Computed values

According to GGA-PBEsol, Mg1 Se2 Te3 Zn4 [R3m] has a volume of 26.6 Å^3/atom.
At the r2SCAN meta-GGA level, K2PtS2 [Cmc21] shows a volume of 24.9 Å^3/atom. Measurements on K2PtS2 (Immm) find a volume of 23.82 Å³/atom (diffraction).
At the r2SCAN+rVV10 level, Br6 Fr2 Na1 Sc1 [Fm-3m] shows a volume of 33.6 Å^3/atom.
According to rev-vdW-DF2, Ga1 Sb1 Se1 Te2 [R3m] (at a pressure of 1 GPa) has a volume of 27.3 Å^3/atom.
At the GGA-PBEsol level, Cu1 In1 Sb1 [P4/nmm] shows a volume of 21.7 Å^3/atom.
According to DFT-LDA, K1 S2 Sn1 [R-3m] has a volume of 24.3 Å^3/atom. In experiments on it, the volume is 24.89 Å³/atom (diffraction).
At the PET-MAD-S 1.6 (machine-learned potential) level, BeCdSeTe [Pmm2] (+1.5% biaxial strain in the (100) plane) shows a volume of 25.9 Å^3/atom.
According to rVV10, AsSeCl [P3m1] (at 1 GPa) has a volume of 24.0 Å^3/atom.
At the HSE06 hybrid DFT level, InVO4 [Cmcm] shows a volume of 13.6 Å^3/atom. Experiment gives it a volume of 13.53 Å³/atom (diffraction).
According to r2SCAN meta-GGA, Ag2 Ba2 In3 [C2/m] has a volume of 29.6 Å^3/atom.
At the BLYP level, InTe [Fm-3m] shows a volume of 34.3 Å^3/atom. Experimentally, InTe (Fm-3m) has a volume of 29.22 Å³/atom (diffraction).
At the r2SCAN+rVV10 level, S6 Sn2 W1 [C2/m] shows a volume of 22.3 Å^3/atom.